| Crystal | Symmetry | System | Functional | Remark | Volume [Å³ per atom] | lab value |
|---|---|---|---|---|---|---|
| BeZnGe2N4 | I-4 | at 4.5 GPa | r2SCAN+D3(BJ)+SOC | - | 10 | - |
| Fe2Au5Si | Pbam | - | DFT (r2SCAN) | not the ground state | 16 | - |
| SrPt2GeAl | I-4m2 | - | MS0 | - | 20 | - |
| Ga3NPAs | P3m1 | - | DFT (r2SCAN) | - | 18 | - |
| black P | Cmce | - | r2SCAN+D3(BJ) | - | 19 | volume 19.03 Å³/atom (293 K, diffraction) |
| Ca2PbF6 | P-6 | - | DFT (r2SCAN) | - | 13 | - |
| RbPBr6 | C2/m | +1.5% equibiaxial strain in (001) | DFT (LDA) | - | 31 | - |
| IrRu3 | Pm-3m | - | r2SCAN+rVV10 | - | 14 | - |
| Bi2OS2 | P4/nmm | - | HSE06+D3 | - | 21 | - |
| TlInNpCl6 | P4_2nm | - | r2SCAN+U | - | 37 | - |
| NbInSn | Cmcm | - | r2SCAN+SOC | - | 21 | - |
| Be2CuAlTe4 | I-42m | under an applied pressure of 4.5 GPa | vdW-DF2 | - | 25 | - |
| Fe2Co2In | R-3m | - | DFT (LDA) | - | 12 | - |
| SnTiO4 | Cc | - | SCAN | - | 24 | - |
| CdZn2S2Se | Imm2 | - | DFT-PBEsol | - | 22 | - |
| RbCuTe | P-6m2 | - | DFT (r2SCAN) | - | 31 | - |